Simulation summary

When ZrTiTe4 in P2/m is calculated with r²SCAN+D3(BJ), the lowest optical phonon at the zone centre (negative if imaginary) is 75.94 cm⁻¹.
We ran hybrid DFT (HSE06) on Nb<sub>2</sub>BiO<sub>6</sub> in C2/m, No. 12 and found that its sizes of the largest moments within atomic spheres (Nb) is 0.20 μB.
We ran r²SCAN+rVV10 on chalcopyrite MgSnAs2 in I-42d (at 300 K) and found that its lattice thermal conductivity is 13 W/(m K), its isotopically pure lattice thermal conductivity is 13 W/(m K), its lattice thermal conductivity in 100 nm grains is 4.8 W/(m K), its lattice thermal diffusivity is 9.3 mm²/s, its isochoric heat capacity is 1.41 MJ/(m³ K) and its heat capacity weighted anharmonic linewidth percent of frequency is 0.76.
When VTiP in Pnma, No. 62 is calculated with DFT (r2SCAN), the resistivity times mean free path along worst axis is 25.3 ×10⁻¹⁶ Ω m².
We ran r²SCAN shifted to the HSE06 gap on MgAg<sub>2</sub>GeO<sub>4</sub> in I-4, No. 82 and found that its computed onset above band gap is 0.26 eV, its onset of direct absorption at 10 per μm is 4.80 eV, its direct absorption at 589 nm is 0.00 per μm and its efficiency of an ideal solar cell 0.5 μm thick by direct absorption is 14.5 %.
We ran r²SCAN+rVV10 on NaNpCl5 in C2/c and found that its hole mass (at 20° from the normal to the bc plane) is 9.5 m_e and its hole mass (along b) is 13 m_e.
When Mn<sub>2</sub>Tm<sub>2</sub>O<sub>7</sub> in Fd-3m, No. 227 is calculated with r²SCAN+U, the bulk modulus is 217 GPa.
When Sn<sub>3</sub>Ti<sub>12</sub>Hf in Pmmm, No. 47 is calculated with DFT (r2SCAN), the net moment is 0.00 μB per atom.
We ran r²SCAN with HSE06 band edges on Sn<sub>Bi</sub> in AgBi<sub>3</sub>O<sub>10</sub>P<sub>2</sub> in P1, No. 1 (Wyckoff position 1a (0.18, 0.59, 0.07)) and found that its zero phonon line (electron capture at charge 0) is 2.38 eV, its relaxation energy (electron capture at charge 0) is 1.11 eV, its mean phonon energy (electron capture at charge 0) is 58 meV, its lower bound on the Huang Rhys factor (electron capture at charge 0) is 19.2, its classical barrier to nonradiative capture (electron capture at charge 0) is 0.37 eV and its emission peak if radiative (electron capture at charge 0) is 1.28 eV.
We ran r²SCAN+rVV10 on F-43m CdTe(110) on Pnma La2TiO5(001) and found that its work of separation is 0.45 J/m², its shortest distance across is 2.14 Å and its interface dipole is 0.71 eV.
We ran DFT (r2SCAN) on Zr<sub>2</sub>CuLaN<sub>4</sub> in Cmcm, No. 63 and found that its electrons per atom (filled shells, Zr 4d) is 2.1, its band centre from the valence band top (filled shells, Zr 4d) is -3.65 eV, its electrons per atom (filled shells, N 2p) is 4.2 and its band centre from the valence band top (filled shells, N 2p) is -3.33 eV.
We ran DFT (r2SCAN) on the (10-12) surface plane of K<sub>3</sub>I<sub>2</sub>Br in P-3m1, No. 164 and found that its surface energy is 0.11 J/m².
We ran DFT (r2SCAN) on MnNdSi in P4/nmm, No. 129 and found that its nearest neighbours (Mn–Si) is 2.57 Å and its nearest neighbours (Nd–Si) is 3.08 Å.
When dimanganese boride in I4/mcm, No. 140 (8 GPa) is calculated with hybrid DFT (HSE06), the volume is 8.2 Å³ per atom. When Mn2B (I4/mcm) at ambient pressure is measured, the volume is 9.29 Å³/atom (diffraction).
We ran r²SCAN+rVV10 on I41/amd ZrSiO4(110) on C2/m In2Ge2O7(110) and found that its work of separation is 1.39 J/m², its shortest distance across is 2.03 Å and its interface dipole is 0.64 eV.
When trigonal SrMg<sub>2</sub>N<sub>2</sub>(0001)/β-YSF(0001) is calculated with r²SCAN+rVV10, the work of separation is 0.995 J/m², the shortest distance across is 1.94 Å and the interface dipole is -2.43 eV.
We ran DFT (r2SCAN) on TaInO<sub>3</sub> in C2/m, No. 12 (remark: has imaginary modes) and found that its most imaginary phonon frequency is -43 cm-1 and its highest phonon frequency is 950 cm-1.
We ran r²SCAN+rVV10 on C<sub>8</sub>H<sub>12</sub>Br<sub>4</sub> in P2<sub>1</sub>/c, No. 14 and found that its vibrational free energy (50 K) is 210 meV/atom, its vibrational free energy (100 K) is 208 meV/atom, its vibrational free energy (200 K) is 199 meV/atom, its vibrational free energy (298 K) is 187 meV/atom, its vibrational free energy (600 K) is 131 meV/atom and its vibrational free energy (1000 K) is 20 meV/atom.
When a β-Ga<sub>1.75</sub>Al<sub>0.25</sub>O<sub>3</sub>/β-Ga<sub>0.75</sub>Al<sub>1.25</sub>O<sub>3</sub> heterostructure on a (001) β-AlIn<sub>0.25</sub>Ga<sub>0.75</sub>O<sub>3</sub> substrate is calculated with a dielectric-dependent hybrid + spin-orbit coupling, the electron barrier from the first layer into the second is 0.933 eV, the computed first layer's gap is 5.30 eV and the computed second layer's gap is 6.40 eV.
When AlAgAu<sub>2</sub> in R-3m, No. 166 is calculated with r²SCAN+D3(BJ), the lowest optical phonon at the zone centre (negative if imaginary) is 54.13 cm⁻¹.
We ran r²SCAN+rVV10 with HSE06 band edges on V<sub>Zn</sub> in ordered Mg<sub>0.5</sub>Zn<sub>0.5</sub>Se in P3m1, No. 156 (growth conditions most conducive to defect formation) and found that its formation energy with Fermi level at valence band top (charge +3) is 1.35 eV, its formation energy with Fermi level at valence band top (charge +2) is 1.18 eV, its formation energy with Fermi level at valence band top (charge 0) is 2.45 eV, its formation energy with Fermi level at valence band top (charge -1) is 2.91 eV and its formation energy with Fermi level at valence band top (charge -2) is 4.43 eV.
We ran r²SCAN+rVV10 on C<sub>11</sub>H<sub>12</sub>ClN<sub>3</sub>O in P-1, No. 2 and found that its bulk modulus is 15 GPa.
We ran DFT (r2SCAN) on Rh<sub>5</sub>RuV<sub>6</sub> in P2/m, No. 10 and found that its resistivity times mean free path along worst axis is 23.2 ×10⁻¹⁶ Ω m².
We ran DFT (r2SCAN) on the (110) surface of AgMg2AlS4 in I-42m (ending in S over 2 Mg, from the bulk band edges) and found that its surface ionization energy is 6.22 eV.